Computed values

Ba3Zr2S7 (I4/mmm) / r2SCAN+rVV10 (remark: without LO-TO splitting) / highest Γ-point phonon frequency 382 cm⁻¹
Hg<sub>3</sub>Mg<sub>3</sub>Se<sub>5</sub>Te (P3m1), constrained to the Cd<sub>3</sub>Hg<sub>3</sub>Se<sub>5</sub>Te lattice / DFT (r2SCAN) (remark: without LO-TO splitting) / highest Γ-point phonon frequency 284 cm⁻¹
Ga<sub>3</sub>PAsSb (P3m1) / PET-OMat-S (machine-learned potential) (remark: without LO-TO splitting) / highest Γ-point phonon frequency 335 cm⁻¹
BaGa4Se7 (Pc) / r2SCAN+rVV10 (remark: without LO-TO splitting) / highest Γ-point phonon frequency 298 cm⁻¹
Pd<sub>3</sub>Sr<sub>2</sub>Ge (R-3m) / vdW-DF-cx (remark: without LO-TO splitting) / highest Γ-point phonon frequency 204 cm⁻¹
η-Ti<sub>3</sub>N<sub>2</sub> (R-3m), under 4.5 GPa pressure / hybrid DFT (HSE06) (remark: without LO-TO splitting) / highest Γ-point phonon frequency 586 cm⁻¹
YCo3B2 (P6/mmm) / hybrid DFT (HSE06) (remark: without LO-TO splitting) / highest Γ-point phonon frequency 588 cm⁻¹
Ca<sub>5</sub>Sb<sub>3</sub> (P6<sub>3</sub>/mcm) / r2SCAN+rVV10 (remark: without LO-TO splitting) / highest Γ-point phonon frequency 249 cm⁻¹
Ru<sub>2</sub>Sb<sub>3</sub> (R-3c) / DFT-PBEsol (remark: without LO-TO splitting) / highest Γ-point phonon frequency 239 cm⁻¹
BeTe (F-43m) / HSE06+D3 (remark: without LO-TO splitting) / highest Γ-point phonon frequency 504 cm⁻¹ [measured: BeTe (F-43m): highest zone-centre phonon = 461 cm⁻¹ (film, Raman scattering)]
K4H2ClBr (P2/m), -1.5% biaxial strain in the (001) plane / DFT-PBEsol (remark: without LO-TO splitting) / highest Γ-point phonon frequency 620 cm⁻¹
In<sub>5</sub>AuS<sub>4</sub>Se<sub>4</sub> (P-42m) / DFT-PBEsol (remark: without LO-TO splitting) / highest Γ-point phonon frequency 306 cm⁻¹
AsTeCl (P6<sub>3</sub>mc) / rev-vdW-DF2 (remark: without LO-TO splitting) / highest Γ-point phonon frequency 254 cm⁻¹
zinc blende boron arsenide, ε_[001] = -3%, uniaxial / PET-MAD-S 1.6 (machine-learned potential) (remark: without LO-TO splitting) / highest Γ-point phonon frequency 688 cm⁻¹ [measured: unstrained BAs (zinc blende, F-43m): highest zone-centre phonon = 697.7 cm⁻¹ (single crystal, Raman spectroscopy)]
monoclinic potassium hexafluoroyttrate / DFT (LDA) (remark: without LO-TO splitting) / highest Γ-point phonon frequency 480 cm⁻¹
CrSr<sub>2</sub>O<sub>5</sub> (C2/m) / DFT (r2SCAN) (remark: has imaginary modes; without LO-TO splitting) / highest Γ-point phonon frequency 952 cm⁻¹